Crystal  Space group  System  Functional  Remark  Result  expt.
Cu2Se  No. 96  -  GGA-PBEsol  -  mass per unit volume 7.23 g cm⁻³; formation energy with respect to competing phases 71 meV atom⁻¹  Cu2Se (phase not stated): density 6.7 g/cm³
CrTa16Mo7O48  No. 1  -  r²SCAN+U  -  mass per unit volume 8.52 g cm⁻³; formation energy with respect to competing phases 139 meV atom⁻¹  -
Mg7Zn8In5N5S15  Pmc21  -  r²SCAN  -  mass per unit volume 3.90 g cm⁻³; formation energy with respect to competing phases 48 meV atom⁻¹; crystal binding energy relative to isolated atoms 3.56 eV atom⁻¹  -
amorphous Si–Ta–O–N (19.8 at.% Si, 14.9 at.% Ta, 42.5 at.% O and 22.9 at.% N)  -  -  a learned potential  -  ρ_mass 4.911 g cm⁻³; atomic density (N) 69.575 atoms/nm³; mean cationic coordination number 4.467  -
L21 TiNi2Ga  -  -  r²SCAN  -  mass per unit volume 7.866 g cm⁻³; mean nearest-neighbour distance 2.526 Å; length of lattice vector a 5.833 Å; Ti-site bond length averaged over the 8 nearest neighbours 2.526 Å  a = 5.88 Å (diffraction)
TiGeO4  No. 65  -  r²SCAN  -  mass per unit volume 5.17 g cm⁻³; formation energy with respect to competing phases 15 meV atom⁻¹; crystal binding energy relative to isolated atoms 5.88 eV atom⁻¹  -
AgSb2F12  No. 2  -  r²SCAN+rVV10  -  mass per unit volume 4.69 g cm⁻³; formation energy with respect to competing phases -20 meV atom⁻¹; crystal binding energy relative to isolated atoms 3.52 eV atom⁻¹  -
Ca2MgRe3  No. 194  -  r²SCAN  -  mass per unit volume 9.46 g cm⁻³; formation energy with respect to competing phases 264 meV atom⁻¹; crystal binding energy relative to isolated atoms 4.52 eV atom⁻¹; DOS at the Fermi level 0.68 per eV per atom  -
Sr  No. 225  -  r²SCAN+rVV10  -  mass per unit volume 2.59 g cm⁻³; crystal binding energy relative to isolated atoms 1.94 eV atom⁻¹; DOS at the Fermi level 0.689 per eV per atom  density 2.54 g/cm³ (at STP), cohesive energy 1.72 eV per atom (fcc)
La2YC3O9F3  No. 38  -  r²SCAN  -  mass per unit volume 4.674 g cm⁻³; mean nearest-neighbour distance 1.619 Å; length of lattice vector a 4.878 Å; cell parameter along the b axis 12.25 Å; unit-cell edge length c 7.179 Å; average distance between La and its 11 nearest neighbours 2.612 Å  -
Sc8Al  No. 139  -  r²SCAN  -  mass per unit volume 3.00 g cm⁻³  -
amorphous Ge–Bi–Al–O (25.8 at.% Ge, 7 at.% Bi, 2.1 at.% Al and 65.2 at.% O)  -  -  r²SCAN+rVV10  a learned potential made the glass  mass density ρ_m 4.774 g cm⁻³; E 48.214 GPa; mean cationic coordination number ⟨CN⟩ 4.402; average bond distance 1.892 Å; per-atom formation energy -1.737 eV atom⁻¹  -
MnO2  No. 205  -  r²SCAN+U  -  mass per unit volume 5.61 g cm⁻³; formation energy with respect to competing phases 162 meV atom⁻¹  MnO2 (tetragonal, P42/mnm): density 5.08 g/cm³ (298 K)
In2AlNAs2  No. 8  -  r²SCAN  -  mass per unit volume 5.422 g cm⁻³; mean nearest-neighbour distance 2.186 Å; length of lattice vector a 12.92 Å; cell parameter along the b axis 3.956 Å; unit-cell edge length c 5.521 Å; β (conventional cell) 114.1 °  -
Cd4La3GdPd8  No. 166  -  GGA-PBEsol  -  mass per unit volume 9.313 g cm⁻³; mean nearest-neighbour distance 2.790 Å; length of lattice vector a 9.228 Å; unit-cell edge length c 13.60 Å; average distance between La and its 14 nearest neighbours 3.257 Å; average distance between Gd and its 14 nearest neighbours 3.227 Å  -
Sr5MgS6  No. 12  -  r²SCAN  -  mass per unit volume 3.491 g cm⁻³; mean nearest-neighbour distance 2.872 Å; length of lattice vector a 7.254 Å; cell parameter along the b axis 12.57 Å; unit-cell edge length c 7.245 Å; β (conventional cell) 109.5 °  -
GaIrO4  No. 109  -  r²SCAN  -  mass per unit volume 8.75 g cm⁻³; formation energy with respect to competing phases -6 meV atom⁻¹; crystal binding energy relative to isolated atoms 4.91 eV atom⁻¹; DOS at the Fermi level 0.13 per eV per atom  -
MnCo3  No. 187  -  r²SCAN  -  mass per unit volume 8.34 g cm⁻³  -
Ag2GaAlO4  No. 164  -  r²SCAN  -  mass per unit volume 6.79 g cm⁻³; formation energy with respect to competing phases 9 meV atom⁻¹; crystal binding energy relative to isolated atoms 4.72 eV atom⁻¹  -
SrZnCo(PO4)2  No. 2  -  r²SCAN+U  -  mass per unit volume 4.32 g cm⁻³; formation energy with respect to competing phases 10 meV atom⁻¹  -
Ni2TeS  No. 59  -  r²SCAN+rVV10  -  mass per unit volume 7.02 g cm⁻³; formation energy with respect to competing phases 93 meV atom⁻¹; crystal binding energy relative to isolated atoms 4.13 eV atom⁻¹; DOS at the Fermi level 0.08 per eV per atom  -
HfCuAg2  No. 129  -  r²SCAN  -  mass per unit volume 11.18 g cm⁻³; formation energy with respect to competing phases 37 meV atom⁻¹; crystal binding energy relative to isolated atoms 4.06 eV atom⁻¹; DOS at the Fermi level 0.28 per eV per atom  -
amorphous CoNbNiSi (atomic ratio Co:Nb:Ni:Si = 50:20:15:15)  -  -  r²SCAN  a learned potential made the glass; some cells are partly ordered  dens. 8.28 g cm⁻³  -
CaCoF5  No. 71  -  r²SCAN  -  mass per unit volume 3.165 g cm⁻³; mean nearest-neighbour distance 1.935 Å; length of lattice vector a 3.851 Å; cell parameter along the b axis 6.508 Å; unit-cell edge length c 8.124 Å; Co-site bond length averaged over the 6 nearest neighbours 1.902 Å  -
SrTa2Ir2  No. 139  -  r²SCAN  -  mass per unit volume 13.02 g cm⁻³; formation energy with respect to competing phases -12 meV atom⁻¹; crystal binding energy relative to isolated atoms 6.90 eV atom⁻¹; DOS at the Fermi level 0.55 per eV per atom  -
amorphous Si94Y6 oxynitride with 35% N  -  -  a learned potential  -  ρ_mass 2.759 g cm⁻³; atomic density (N) 77.473 atoms/nm³; mean cationic coordination number 4.129  -
amorphous Al–Si–Sr–O (27.2 at.% Al, 8.6 at.% Si, 3.1 at.% Sr and 61.1 at.% O)  -  -  r²SCAN+rVV10  a learned potential made the glass  mass density ρ_m 2.978 g cm⁻³; E 104.081 GPa; mean cationic coordination number ⟨CN⟩ 4.458; average bond distance 1.863 Å; per-atom formation energy -3.163 eV atom⁻¹  -
D019 Ti3Ga  -  spin-restricted  r²SCAN  -  mass per unit volume 5.48 g cm⁻³; crystal binding energy relative to isolated atoms 4.57 eV atom⁻¹; DOS at the Fermi level 0.603 per eV per atom  -
CaAg2Si  No. 63  -  r²SCAN  -  mass per unit volume 5.87 g cm⁻³; crystal binding energy relative to isolated atoms 3.35 eV atom⁻¹; DOS at the Fermi level 0.449 per eV per atom  -
ScMn4Ga8  I4/mmm  -  r²SCAN  -  mass per unit volume 6.95 g cm⁻³; formation energy with respect to competing phases 58 meV atom⁻¹; crystal binding energy relative to isolated atoms 3.30 eV atom⁻¹; DOS at the Fermi level 0.46 per eV per atom  -
GexIr1−xO2 (x = 0.75)  No. 136  random-alloy phase  r²SCAN  -  mass per unit volume 7.69 g cm⁻³; relative volume deviation from Vegard's law 0.6 %  -
InGa3N3Sb  Pm  -  r²SCAN  -  mass per unit volume 5.793 g cm⁻³; mean nearest-neighbour distance 2.024 Å; length of lattice vector a 6.188 Å; cell parameter along the b axis 3.282 Å; unit-cell edge length c 6.903 Å; β (conventional cell) 94.12 °  -